First-principles data

Bi2Sc3SbO12 [P-1] / DFT-HSE06 / computed band gap 2.55 eV
Er₂MgSe₄ spinel / DFT-HSE06 (remark: 4f levels left out) / computed band gap 2.18 eV
hexagonal Ag1 In3 Pd1 Pt1 Y3 [No. 174] / DFT-r2SCAN / computed band gap 0.00 eV
LiBa2Ti5O13 [Cm] / r2SCAN+U / computed band gap 1.04 eV
trigonal Co1 Mg1 P4 W2 [No. 164] / r2SCAN+rVV10 / computed band gap 0.00 eV
CuInSb [P3m1], on the lattice of AuInSb / DFT-HSE06 / computed band gap 0.00 eV
monoclinic Au1 Ba1 Na1 Te2 [No. 13] / DSH / computed band gap 2.99 eV
monoclinic Pt₃Si, +1.5% biaxial strain in the (001) plane / r2SCAN+SOC / computed band gap 0.00 eV
monoclinic C₁₂H₁₂S₄ [No. 14] / HSE06+D3(BJ) / computed band gap 2.37 eV
tetragonal Cd1 Cl2 F2 Rb2 [No. 139], at 3 GPa / DFT-HSE06 / computed band gap 5.51 eV
monoclinic C1 Fe2 Si2 Y2 [No. 12], at 1.5 GPa / DFT-HSE06 / computed band gap 0.00 eV [expt.: C1 Fe2 Si2 Y2 (C2/m) at ambient pressure: band gap = 0 eV (a metal, no gap)]
15R-barium manganite / DFT-HSE06 / computed band gap 3.55 eV
orthorhombic Cu1 Ir1 Nb1 Pt1 [No. 47] / WC / computed band gap 0.00 eV
Rb2FeSnCl6 [Immm] / DFT-HSE06 / computed band gap 3.10 eV
tetragonal Cl2 F4 K2 Pd1 [No. 139] / DFT-r2SCAN / computed band gap 1.69 eV
rhombohedral C1 N1 Na1 O1 [No. 160], at 12 GPa / HSE06@PBE / computed band gap 6.17 eV
KCrOsO6 [P312] / DFT-r2SCAN / computed band gap 0.32 eV
WCo2Ni [P4/mmm] / PBEsol+SOC / computed band gap 0.00 eV
monoclinic Na2 Pa2 Se6 U1 [No. 12] / DFT-HSE06 / computed band gap 0.00 eV
Ba4Fe3MoO12 [P4/mmm] / DFT-HSE06 / computed band gap 1.04 eV
cubic O6 Sc1 Sr2 V1 [No. 225] / DFT-HSE06 / computed band gap 2.67 eV
orthorhombic cesium perrhenate (CsReO₄) [No. 62] / DFT-HSE06 / computed band gap 6.02 eV
rhombohedral Ir2 Si3 Te3 [No. 148] / DFT-HSE06 / computed band gap 1.47 eV
Cs2Ag4CdFe6F26 [R-3m] / DFT-HSE06 / computed band gap 1.82 eV
HfZrIr2Co2Cd2 [P-4m2], on the lattice of HfZrIr2Co2In2 / PBEsol+SOC / computed band gap 0.00 eV
rhombohedral Cs1 I6 La1 Rb2 [No. 146] / DFT-HSE06 / computed band gap 4.79 eV
tetragonal oxygen (O) [No. 136], at 1.5 GPa / GW (G0W0@HSE06) / computed band gap 8.00 eV
MgGa2S2Te2 [C2] / DFT-r2SCAN / computed band gap 2.07 eV
trigonal N1 Ti6 [No. 162] / DFT-HSE06 / computed band gap 0.00 eV
Zr2Nb5In [P4/mmm] / DFT-r2SCAN / computed band gap 0.00 eV
Gd3Rb2TlS6 [C2/m] / B1WC / computed band gap 2.83 eV
monoclinic Ca1 In8 Na10 S20 Ti1 [No. 3] / GW (G0W0@r2SCAN) / computed band gap 2.58 eV